First-principles data

- Gd2FeIrB4 (#11): HSE06 calculated band gap 0.00 eV
- α-tungsten diphosphide, +3.38% shear strain between [010] and [100]: LAK calculated band gap 0.00 eV [observed: unstrained WP2 (Cmc21): band gap 0 eV (a metal, no gap)]
- CaTiGe2O7 (C2): HSE06 calculated band gap 4.99 eV
- Cs3Ac3PuO8 (R-3m): HSE06 calculated band gap 3.19 eV
- Sc2CF2 (P-3m1): r2SCAN+rVV10 calculated band gap 1.24 eV
- Ta3W4Mo (#123), (110) facet, 11.3 Å film: HSE06 calculated band gap 0.00 eV
- HfWS2Te2 (#156): HSE03 calculated band gap 0.00 eV
- Li2WO4-IV (C2/c): HSE06 calculated band gap 5.26 eV [observed: Li2WO4 (R-3): optical gap 4.1 eV (direct-transition Tauc fit, Kubelka-Munk Tauc plot)]
- YInS2 (#160): HSE06 calculated band gap 1.47 eV
- Cs2AgBr (#123): HSE06 calculated band gap 0.95 eV
- CsRbAgCuTe2 (#187), 2 + 2 superlattice: TPSSh calculated band gap 1.17 eV
- AcTeF (#187): r2SCAN+rVV10 calculated band gap 1.42 eV
- Cs2K2ZnAs2 (R-3m), on the lattice of Cs2K2ZnSb2: PBEsol calculated band gap 0.43 eV
- Nb6Mo5Pd (Immm): r2SCAN calculated band gap 0.00 eV
- Eu3Ta2N6 (#139): HSE06 calculated band gap 0.00 eV
- SnSe (tin selenide) (#186): HSE06 calculated band gap 0.83 eV [observed: SnSe (orthorhombic (GeS-type, Pnma)): band gap 0.99 eV (single crystal, 20 K, x-polarised optical absorption)]